Computed values

At the r2SCAN level, YPd2GaSi (space group P4/nmm, no. 129) shows a B_0 of 131 GPa.
According to PBEsol, CrSO4 (space group C2/c) has a B_0 of 18 GPa.
As measured, LaAg (Pm-3m) has a bulk modulus of 48.9 GPa (270 K, from measured elastic constants). At the revPBE level, CsCl-type LaAg (space group Pm-3m, no. 221) shows a B_0 of 46 GPa.
According to r2SCAN, Ti2NbP2 (space group P4/mbm) has a B_0 of 165 GPa.
According to r2SCAN, NbFeGa (space group P-62m, no. 189) has a B_0 of 147 GPa.
According to rVV10, ordered Sn0.75Ge0.25S1.5Se0.5 (space group P3m1, no. 156) has a B_0 of 36 GPa.
At the r2SCAN+rVV10 level, orthorhombic palladium diselenide (space group Pbca, no. 61) shows a B_0 of 45 GPa.
At the r2SCAN level, PdSi3As2 (space group P1, no. 1) shows a B_0 of 102 GPa.
At the HSE06 level, ScHf4Ti (space group Amm2, no. 38) shows a B_0 of 101 GPa.
At the PET-OMAD-S (machine-learned potential) level, BaCaZn (space group P4/nmm, no. 129) shows a B_0 of 18 GPa.
At the r2SCAN level, Y4RhAl (space group F-43m) shows a B_0 of 66 GPa.
According to SevenNet-0+D3(BJ) (machine-learned potential), Mg4CdZnO6 (space group P-3m1) has a B_0 of 152 GPa.
At the PBEsol level, Li2MgSiS2Te2 (space group C2, no. 5) shows a B_0 of 37 GPa.
At the r2SCAN level, Sc2SiO5 (scandium oxyorthosilicate) (space group P-1, no. 2) shows a B_0 of 141 GPa.
According to r2SCAN, Ta3Mo5 (space group Immm) has a B_0 of 249 GPa.
According to r2SCAN, La2IrCu (space group P21/m, no. 11) has a B_0 of 69 GPa.